First-principles data

| Crystal | Symmetry | Case | Theory | Remark | Result | expt. |
|---|---|---|---|---|---|---|
| Na3B7O12 | P-1 | - | HSE06 | - | theoretical energy gap 6.7 eV | - |
| CaNiGaSi | R3m | - | r2SCAN | - | Im ε_inter at ħω = 0.5 eV 37; Im ε_inter at ħω = 0.75 eV 19; Im ε_inter at ħω = 1 eV 16; Im ε_inter at ħω = 1.25 eV 13; Im ε_inter at ħω = 1.5 eV 9.9; Im ε_inter at ħω = 2 eV 10 | - |
| orthorhombic Mg₂PbO₄ | #51 | - | HSE06 | - | theoretical smallest direct band-gap energy E_g,dir 1.74 eV | - |
| orthorhombic ordered HgAs₁.₅P₀.₅ | #19 | (101) slab | r2SCAN | - | surface energy 0.4 J m-2 | - |
| monoclinic SmKGeSe₄ | #4 | - | r2SCAN+rVV10 | - | formation energy -1.3 eV per atom | - |
| tetragonal CrK₂H₅ | #123 | - | r2SCAN shifted to the HSE06 gap | - | real part of the refractive index at 589 nm with the electric field perpendicular to c 1.68; RI at 589 nm (along c) 1.70 | - |
| CuAu5Al | Cmcm | - | r2SCAN | - | worst-axis ρ_0λ 19.2 ×10⁻¹⁶ Ω m² | - |
| Fe6CoGe | P4/mmm | - | r2SCAN | - | shortest Fe–Co distance 2.46 angstrom; distance between nearest iron atoms 2.46 angstrom; shortest Fe–Ge distance 2.52 angstrom | - |
| rhombohedral Pd₃Ca₂As | #166 | - | r2SCAN | - | shortest Pd–As distance 2.65 angstrom; shortest Ca–Pd distance 3.06 angstrom | - |
| hexagonal ScHTe | #187 | - | r2SCAN shifted to the HSE06 gap | - | real part of the refractive index at 589 nm with the electric field perpendicular to c 3.91; RI at 589 nm (along c) 5.15 | - |
| monoclinic Zr₄SiTe₅ | #12 | - | r2SCAN+rVV10 | - | elastic stiffness constant C46 -6.2 GPa | - |
| tetragonal AuScY₂N | #123 | - | r2SCAN | - | main component V_zz of the EFG tensor at N -1.62 ×10²¹ V/m²; asymmetry parameter of the electric field gradient at N 0.00; magnitude of the N quadrupole coupling constant 0.799 MHz; N NQR frequency ν_NQR (highest line) 0.599 MHz | - |
| orthorhombic Sn₃InRh₂ | #42 | - | BEEF-vdW | - | average DOS within approximately ±0.2 eV of the Fermi level 0.491 states/eV per atom | - |
| orthorhombic Co₅Fe₃ | #65 | - | r2SCAN | - | modulus of rigidity 109 GPa; modulus of elasticity 276 GPa; Poisson's ratio (μ) 0.27; density 8.49 g/cm3; modulus of hydrostatic compression 200 GPa; universal anisotropy index A^U 0.80 | - |
| ZnTa2O6 | P42/mnm | - | r2SCAN | - | formation energy -2.8 eV per atom | - |
| rhombohedral Co₂La₃ | #167 | - | r2SCAN | - | shortest La–Co distance 2.70 angstrom | - |
| orthorhombic CuLiSbO₄ | #74 | - | r2SCAN+U | - | theoretical energy gap 2.2 eV | - |
| tetragonal CoCs₃Br₅ | #140 | (101) slab, top layer a half-occupied layer of Br, then Br and Cs | r2SCAN+U+rVV10 | - | surface energy 0.2 J m-2 | - |
| cubic CoMnHf₂ | #225 | double counting: fixed, bands: pbesol, kelvin: 600 | PBEsol+DMFT at 600 K with a fixed double counting, paramagnetic | - | band gap of the paramagnetic state from DMFT 0.0 eV; m*/m_DFT from DMFT 1.52; γ_DMFT per f.u. 8.3 mJ/(mol K²); local magnetic moment at long times in dynamical mean-field theory 0.31 Bohr magnetons; highest DMFT-calculated instantaneous local moment along the quantization axis 1.78 Bohr magnetons | - |
| trigonal NiCeRbF₆ | #163 | - | r2SCAN+U | - | average volume per atom 19 A^3/atom | - |
| orthorhombic In₂AuCa | #63 | Cu at infinite dilution | r2SCAN | it replaces Au | enthalpy of solution at saturation 0.20 eV; ΔV on adding the solute -5.0 Å³ per solute atom | - |
| alpha-IrV | #65 | - | r2SCAN | - | average volume per atom 14 A^3/atom | volume = 13.67 Å³/atom (diffraction) |
| orthorhombic Ga₂Y₄O₉ | #60 | - | r2SCAN | - | main component V_zz of the EFG tensor at Ga -3.29 ×10²¹ V/m²; asymmetry parameter of the electric field gradient at Ga 0.48; magnitude of the Ga quadrupole coupling constant 13.6 MHz; Ga NQR frequency ν_NQR (highest line) 7.05 MHz | - |
| m-zirconium dioxide | - | Si–H defect pair (Si(Zr)–Hᵢ) | HSE06 | a level of Si_Zr–H_i may be missing | (+1/−1) thermodynamic transition level above the valence band edge 3.51 eV; (+1/−1) thermodynamic transition level below the conduction band edge 1.70 eV | - |